First-principles data

With HSE06, we obtain for Ca2Mn3O8 (C2/m) a computed band gap of 3.34 eV.

Calculations on Os2MnCoSn8 (P422) (superlattice with a 1 + 1 repeat) with PBEsol yield an energy of formation of -0.04 eV per atom.

Calculations on the (112) surface of Re3Fe (I4/mmm) with r2SCAN (remark: on (112), next to Re) yield a barrier to splitting adsorbed NH3 in r2SCAN of 1.00 eV, an energy of NH3's fragments side by side in r2SCAN of -1.80 eV and a transition-state energy for splitting NH3 in r2SCAN of -0.1 eV.

Experiment gives SrZnO2 (Pnma) a band gap of 3.95 eV (nanostructure, optical absorption edge). Calculations on strontium zinc oxide (SrZnO2) (Pnma) with r2SCAN yield a computed least direct gap of 2.78 eV.

Calculations on the NiCu3(001) surface (Cmmm) (terminated by NiCu over 2 Cu) with r2SCAN yield a work function of 4.22 eV.

Calculations on a chemically disordered alloy of Nb5Se3Te (I4/m) with r2SCAN yield a mixing energy of 10.6 meV/atom, an interaction parameter of 0.127 eV per shared site, a density of 7.73 g/cm³ and a volume above Vegard's law of 0.3 %.

With r2SCAN, we obtain for Sr2Ni5Zn5 (Pmmm) a phonon-limited resistivity at 300 K along the best direction in r2SCAN, with any correction for spin-orbit coupling of 8.20 μΩ cm.

Calculations on AgCuAl2S4 (I-42m) with r2SCAN yield a bulk over shear modulus of 2.87, a longitudinal sound speed of 5.63 km/s, a transverse sound speed of 2.75 km/s, a mean sound speed of 3.08 km/s, a Debye temperature of 340 K and a minimum lattice thermal conductivity of 0.85 W/(m K).

With r2SCAN, we obtain for HfTiSi2O8 (I-4m2) a highest phonon frequency of 1138 cm-1, a highest longitudinal phonon frequency at gamma of 1129 cm-1, a mean phonon frequency of 477 cm-1, a Debye temperature of the mean phonon frequency of 915 K, a widest phonon gap of 178 cm-1 and a zero point energy of 88.7 meV/atom.

Calculations on Y2Au6Al3 (R-3c) with r2SCAN yield a volume of 19.2 Å³ per atom.

With TPSSh, we obtain for BaSr2CaSe4 (Cmmm) (-0.75% biaxial strain in the (010) plane) a computed smallest direct gap of 2.696 eV.

Calculations on Ca3Mn2P4 (C2/m) with r2SCAN yield an energy of formation of -1.09 eV per atom.

With r²SCAN+rVV10, we obtain for the fcc Pt(111)/orthorhombic BiF3(100) interface (remark: this method failed a lab check: work of separation) a work of separation of 0.812 J/m².

Calculations on indium antimonide-I with r²SCAN with spin–orbit coupling (remark: The undoped crystal's own electrons and holes change the coefficient by 10 μV/K or more up to 10¹⁹ per cm³ at 300 K, up to 10¹⁹ at 600 K and up to 10¹⁹ at 900 K, and the second set's often at heavier doping and lower temperature too. Those values, of which some even have their sign reversed, hang on the gap, and on giving electrons and holes the same relaxation time. r2SCAN can close a real gap. HSE06 gives these bands a gap of 0.12 eV) yield a undoped conductivity over relaxation time (300 K) of 0.37 ×10¹⁸ per Ω m s, a undoped conductivity over relaxation time (600 K) of 0.96 ×10¹⁸ per Ω m s and a undoped conductivity over relaxation time (900 K) of 1.8 ×10¹⁸ per Ω m s.

Calculations on amorphous Si0.88Zr0.12O0.24N1.173 with r²SCAN+rVV10 (remark: a learned potential made the glass) yield an electronic dielectric constant of 4.25 and a static dielectric constant of 10.3.

Calculations on PtSnP (P2_1/c) with r2SCAN yield an interband ε2 (3 eV) of 23 and an interband ε2 (5 eV) of 10.

Calculations on ZrNb2Al2 (P4/mbm) with r2SCAN yield a colour CIELAB (L*) of 75, a colour CIELAB (a*) of 0.00, a colour CIELAB (b*) of -1 and a colour CIELAB (C*) of 1.

Calculations on BaNi2Ir (R-3m) with r2SCAN yield a states at the Fermi level of 1.25 per eV per atom.

Calculations on La5Ag4Au (P4/mmm) with r2SCAN yield a reflectance (450 nm) of 46 %, a reflectance (550 nm) of 58 %, a reflectance (633 nm) of 51 % and a reflectance (650 nm) of 52 %.

Calculations on FeAu2 (I4/mmm) with PBEsol+DMFT at 600 K with a fixed double counting yield a magnetic ions' share of the states at the poorer edge of the gap by DMFT, taken as 0 if there is no gap or a wide band sets it of 0.00 % and a mean lasting moment of the Fe atoms by DMFT of 2.71 μB.

Calculations on indium oxychloride (InOCl) (Pmmn) with r²SCAN+rVV10 yield a mean Bader charge (In) of 1.90 e, a mean Bader charge (O) of -1.30 e and a mean Bader charge (Cl) of -0.60 e.

With r²SCAN+U, we obtain for KFe(SO4)2·H2O (P2_1/m) a mean phonon frequency (K) of 114 cm-1, a mean phonon frequency (Fe) of 246 cm-1, a mean phonon frequency (H) of 1669 cm-1, a mean phonon frequency (S) of 678 cm-1 and a mean phonon frequency (O) of 496 cm-1.

Calculations on MgIn3Ga3 (R-3) with r2SCAN yield a unscreened plasma energy of free electrons of 7.47 eV, a least unscreened plasma energy over polarisations of 6.70 eV, a lowest plasmon of 12.16 eV, a plasmonic quality −ε1/ε2 at 633 nm of 2.4, a sunlight absorbed by an opaque piece of 10 % and a daylight through a 10 nm film of 11 %.

Calculations on CsCaErBr6 (P312) with r²SCAN+rVV10 yield a hole mass (in the ab plane) of 4.3 m_e and a hole mass (along c) of 11 m_e.